At the r²SCAN level, O6 Ru2 Ti1 in P4_2/mnm shows a density of 6.05 g/cm³, an energy above competing phases of 41 meV/atom and a cohesive energy of 5.68 eV/atom. According to r²SCAN, Cu2 Mg1 S3 Se1 Si1 in Pmn2_1 has a density of 3.81 g/cm³, an energy above competing phases of 17 meV/atom and a cohesive energy of 3.98 eV/atom. At the r2SCAN+rVV10 level, Cs1 Ni20 Sn4 Te8 in P4/mmm shows a density of 6.84 g/cm³, an energy above competing phases of 21 meV/atom, a cohesive energy of 4.27 eV/atom and a states at Fermi level of 0.51 per eV per atom. At the r²SCAN level, Ca1 N2 Zr1 in I-42d shows a density of 3.966 g/cm³, a mean distance to the nearest neighbour of 2.164 Å, a lattice constant a of 5.525 Å, a lattice constant c of 8.740 Å and a mean distance from the Ca site to its 4 nearest neighbours of 2.417 Å. According to r2SCAN+rVV10, Sb1 Sc4 Te3 in P-3m1 has a density of 5.65 g/cm³, an energy above competing phases of 6 meV/atom, a cohesive energy of 4.71 eV/atom and a states at Fermi level of 0.52 per eV per atom. At the r2SCAN+rVV10 level, amorphous zinc indium tungsten oxide (In/(Zn+In+W) = 0.13, W/(Zn+In+W) = 0.1) (remark: a learned potential made the glass) shows a density of 6.215 g/cm³, a Young's modulus of 93.400 GPa, a mean coordination of the cations of 4.519, a mean bond length of 1.999 Å and a formation energy of -1.715 eV/atom. At the r²SCAN level, Au2 Ba1 in P6/mmm shows a density of 10.36 g/cm³, an energy above competing phases of -64 meV/atom, a cohesive energy of 3.76 eV/atom and a states at Fermi level of 0.29 per eV per atom. According to r²SCAN, Ta26C27 in R-3m has a density of 13.98 g/cm³, an energy above competing phases of 39 meV/atom, a cohesive energy of 8.42 eV/atom and a states at Fermi level of 0.26 per eV per atom. At the r2SCAN+rVV10 level, amorphous niobium zirconium lanthanum oxide (Zr/(Nb+Zr+La) = 0.21, La/(Nb+Zr+La) = 0.05) (remark: a learned potential made the glass) shows a density of 4.492 g/cm³, a Young's modulus of 71.182 GPa, a mean coordination of the cations of 5.844, a mean bond length of 2.028 Å and a formation energy of -3.034 eV/atom. At the r²SCAN level, Y3ThFe6Rh2Ge8 in Cm shows a density of 7.82 g/cm³, an energy above competing phases of 52 meV/atom, a cohesive energy of 4.95 eV/atom and a states at Fermi level of 0.37 per eV per atom. At the r²SCAN level, Rh2 Ta1 W5 in P-4m2 shows a density of 17.29 g/cm³, a mean distance to the nearest neighbour of 2.566 Å, a lattice constant a of 4.998 Å, a lattice constant c of 5.021 Å and a mean distance from the W site to its 14 nearest neighbours of 2.909 Å. According to GGA-PBEsol, Al1 Ir3 Zn2 in P-3m1 has a density of 15.23 g/cm³, an energy above competing phases of 26 meV/atom and a states at Fermi level of 0.33 per eV per atom. At the r²SCAN level, Dy2FeGa6 in Fm-3m shows a density of 8.23 g/cm³, an energy above competing phases of 14 meV/atom and a states at Fermi level of 0.31 per eV per atom. According to r²SCAN, Ca1 O4 Sr3 in Pm-3m has a density of 4.64 g/cm³, an energy above competing phases of 38 meV/atom and a cohesive energy of 5.35 eV/atom. According to r²SCAN, B8 Ba1 Ir1 La3 Ru7 in P-1 has a density of 8.33 g/cm³, an energy above competing phases of 24 meV/atom, a cohesive energy of 6.28 eV/atom and a states at Fermi level of 0.44 per eV per atom. According to r2SCAN+rVV10, Cd1 F7 Pm1 Sr1 in P-1 has a density of 5.86 g/cm³ and an energy above competing phases of 16 meV/atom. At the r²SCAN level, Er5Si4 in Pnma shows a density of 7.85 g/cm³. Experimentally, it has a density of 7.983 g/cm³ (X-ray). At the r2SCAN+rVV10 level, amorphous Sb35Te65 (remark: a learned potential made the glass) shows a density of 5.90 g/cm³. At the r²SCAN level, β-cesium tin tribromide shows a density of 4.154 g/cm³, a mean distance to the nearest neighbour of 3.105 Å, a lattice constant a of 8.157 Å, a lattice constant c of 5.904 Å and a mean distance from the Sn site to its 6 nearest neighbours of 2.938 Å. When it is measured, a = 8.179, c = 5.819 Å (270 K, synchrotron X-ray powder diffraction). According to r²SCAN, Ba5 Pt1 in Cm has a density of 4.51 g/cm³. According to r²SCAN, Ba4 Nb2 O9 in P-6 has a density of 5.61 g/cm³ and a cohesive energy of 6.24 eV/atom. At the r²SCAN level, Cr1 Fe1 Ni8 in P4/n (2/2 SL) shows a density of 8.775 g/cm³, a mean distance to the nearest neighbour of 2.456 Å, a lattice constant a of 5.558 Å, a lattice constant c of 7.073 Å, a mean distance from Cr to its 12 nearest neighbours of 2.507 Å and a mean distance from Fe to its 12 nearest neighbours of 2.486 Å. At the r2SCAN+rVV10 level, amorphous aluminum lithium silicon oxide (Li/(Al+Li+Si) = 0.34, Si/(Al+Li+Si) = 0.07) (remark: a learned potential made the glass) shows a density of 2.635 g/cm³, a Young's modulus of 111.220 GPa, a mean coordination of the cations of 4.089, a mean bond length of 1.840 Å and a formation energy of -2.994 eV/atom. At the GGA-PBEsol level, As4 Be1 Si2 Zn1 in I-4 shows a density of 4.447 g/cm³, a mean distance to the nearest neighbour of 2.310 Å, a lattice constant a of 5.452 Å, a lattice constant c of 10.81 Å and a mean distance from Si to its 4 nearest neighbours of 2.371 Å.